Calculations on Na₂PtS₂ (sodium platinum sulfide) in Cmc2₁ with r2SCAN+rVV10 yield a ρ_calc of 5.16 g cm⁻³, an energy relative to competing phases of -23 meV per atom and a cohesive energy per atom of 3.92 eV per atom.

With r2SCAN, we obtain for intermetallic La₅AcIn₂ in I4/mmm a logarithmic moment ω_log of the Eliashberg spectral function at the r2SCAN level of 6.0 meV, a clean-limit London penetration depth (r2SCAN) of 101 nm, a ξ_0 (clean limit, r2SCAN) of 6 nm, a relative spread of the superconducting gap Δ_k across the Fermi surface in r2SCAN of 18 % and a λ⟨ω²⟩ (r2SCAN) of 123 meV².

Calculations on Cu₄I₃Br in P-43m with HSE06+D3 yield a magnetization M of 0.00 μB per atom.

With r2SCAN+rVV10, we obtain for ZrGeTe in P4/nmm a ρ_calc of 7.07 g cm⁻³, an energy relative to competing phases of -59 meV per atom, a cohesive energy per atom of 5.10 eV per atom and a DOS(E_F) of 0.18 per eV per atom. Measurements on it find a density of 7.51 g/cm³ (tetragonal, directly measured, not X-ray).

Calculations on FrUTaO₆ (francium uranium tantalum oxide) in P2/c (non-spin-polarized) with r2SCAN yield a ρ_calc of 7.73 g cm⁻³.

With LDA, we obtain for a sheet of C (two layers, parallel, C over a hollow) (remark: doubtful) a work function of 4.53 eV.

Calculations on LiYTe₂ (lithium yttrium telluride) in P-3m1 with r2SCAN yield a theoretical bandgap of 1.46 eV.

With PBEsol, we obtain for BaSn₂Sb₂ (barium tin antimonide) in P-3m1 a lowest Γ-point phonon frequency excluding acoustic modes (imaginary reported as negative) of 36.67 cm^-1.

Calculations on the (10-10) face of intermetallic PdPtSn₂ in P-3m1 with learned potential, on a structure that it relaxed and DFT didn't yield a C adsorption energy from a machine-learned potential (geometry optimized with that potential, not DFT) of 4.18 eV, an adsorption energy of CH₃ predicted by a machine-learned interatomic potential on its own optimized structure, with no DFT optimization of 0.42 eV and an adsorption energy difference (C minus CH₃) from a machine-learning interatomic potential at its own optimized geometry without DFT reoptimization of 3.76 eV.

Calculations on LiBiO₂ (lithium bismuth oxide) in C2/c with r2SCAN yield an electron band mass of 0.46 m0.

Calculations on intermetallic YbAg₅ in F-43m with PBEsol, quasi-harmonic to first order yield a mean linear thermal expansivity at 300 K calculated with the PBEsol functional of 18.9 10⁻⁶/K, a PBEsol Grüneisen parameter γ at 300 K of 2.33 and a thermal pressure coefficient αK_T at 300 K (PBEsol) of 5.04 MPa/K.

With r2SCAN+rVV10, we obtain for CsPd₂F₅ (cesium palladium fluoride) in Imma a theoretical smallest direct band-gap energy E_g,dir of 0.92 eV.

Calculations on intermetallic Ru₂GaAl₃ in C2 with r2SCAN yield a heat of formation of -0.69 eV per atom.

Calculations on β-cristobalite-type GeO₂ in I-42d with PBEsol yield a lowest Γ-point phonon frequency excluding acoustic modes (imaginary reported as negative) of 140.3 cm^-1, a Tr(κ_L)/3 at 300 K of 10.05 W/mK, a lattice thermal conductivity κ_⊥ (normal to c) at 300 K of 11.06 W/mK, a κ_ph ∥ c at 300 K of 8.040 W/mK and a direction-averaged lattice contribution to the thermal conductivity at 300 K with every element isotopically pure of 10.18 W/mK. Measurements on GeO2 (P42/mnm) find a thermal conductivity of 52.9 W/(m K) (film, 1100 nm, along c, 300 K, time-domain thermoreflectance).

With strained cells' levels (r2SCAN, without spin-orbit coupling), we obtain for LiRhS₂ (lithium rhodium sulfide) in P-3m1 (temperature: 300, bands: hse06, carriers: holes, doping: 19) a hole deformation potential Ξ_h of 0.7 eV.

Calculations on K₂PdO₂ (potassium palladium oxide) in Immm with r2SCAN+rVV10 yield a ρ_calc of 4.56 g cm⁻³, an energy relative to competing phases of -88 meV per atom and a cohesive energy per atom of 3.63 eV per atom. Experimentally, it has a density of 4.436 g/cm³ (X-ray density, X-ray diffraction).

Calculations on CsYZnSe₃ (cesium yttrium zinc selenide) in Cmcm with HSE06 yield a theoretical bandgap of 3.06 eV. In experiments on it, the band gap is 2.41 eV ((010) face, optical).

Calculations on intermetallic Ba₂Sn in Fm-3m with HSE06 yield a low-frequency dielectric constant of 14.8.

Calculations on PbPoO₃ in P4₁ with HSE06 yield a theoretical smallest direct band-gap energy E_g,dir of 3.42 eV.

With r2SCAN+rVV10, we obtain for Mn₅Bi₂Se₂ (manganese bismuth selenide) in P-3m1 (remark: the magnetic order is undecided) a magnetization M of 0.00 μB per atom.

Calculations on MgCN₂ in R-3m with HSE06@PBE yield a theoretical smallest direct gap of 5.864 eV.

With PBEsol, we obtain for LiAuGe (lithium gold germanide) in P6₃/mmc a lowest Γ-point phonon frequency excluding acoustic modes (imaginary reported as negative) of 37.47 cm^-1, a basal-plane resistivity due to electron-phonon scattering at 300 K of 21.17 micro-ohm cm, a c-axis electron-phonon resistivity at 300 K of 18.36 micro-ohm cm, a λ_ep of 0.741 and a 300 K electron mean free path of 6.649 nm.

With r2SCAN, we obtain for VN (vanadium nitride) in P6₃/mmc a magnetization M of 0.00 μB per atom.

Calculations on rhombohedral ErOF with r2SCAN yield a ρ_calc of 8.88 g cm⁻³ and an energy relative to competing phases of -22 meV per atom. When ErOF (phase not stated) is measured, the density is 8.65 g/cm³.